Calculated properties

We ran PBE+D3(BJ) on AlB₃N₄ (space group P4̄m2) (ε_biax = -1.5% in the (100) plane) and found that its calculated band gap is 3.15 eV.

We ran DD-r²SCANH with spin-orbit coupling on lead zirconate titanate 50/50 (Pb₂ZrTiO₆) (space group I4mm) and found that its calculated band gap is 3.55 eV.

We ran DFT-HSE06 on antiperovskite rubidium auride oxide (space group Pm3̄m) and found that its calculated band gap is 1.03 eV.

We ran DFT-PBEsol on Nb₃Sb (space group Pm3̄n) (pressurized to 6 GPa) and found that its calculated band gap is 0.00 eV. Experiment gives Nb3Sb (Pm-3n) at ambient pressure a band gap of 0 eV (a metal, no gap).

We ran r²SCAN+D3(BJ) on Hf₂ZrS₅Se (space group P3m1) and found that its calculated band gap is 0.82 eV.

We ran DFT-r2SCAN on Na₂SrZn (space group P4mm) and found that its calculated band gap is 0.00 eV.

We ran DFT-HSE06 on K₃NbSe₄ (space group I4̄3m) and found that its calculated band gap is 2.54 eV.

When digold sulfide (Au₂S) (space group Pn3̄m) is calculated with DFT-PBEsol, the calculated band gap is 1.94 eV.

We ran DFT-PBE on hcp rhenium (space group P6₃/mmc) (pressurized to 8 GPa) and found that its calculated band gap is 0.00 eV. As measured, Re (P63/mmc) at ambient pressure has a band gap of 0 eV (a metal, no gap).

We ran DFT-HSE06 on zinc antimonite (ZnSb₂O₄) (space group I222) and found that its calculated band gap is 3.40 eV.

When Tm3Pt (space group Pnma) is calculated with DFT-r2SCAN (remark: 4f levels left out), the calculated band gap is 0.00 eV.

When potassium azide (KN₃) (space group P4/mmm) is calculated with DFT-HSE06, the calculated band gap is 4.87 eV.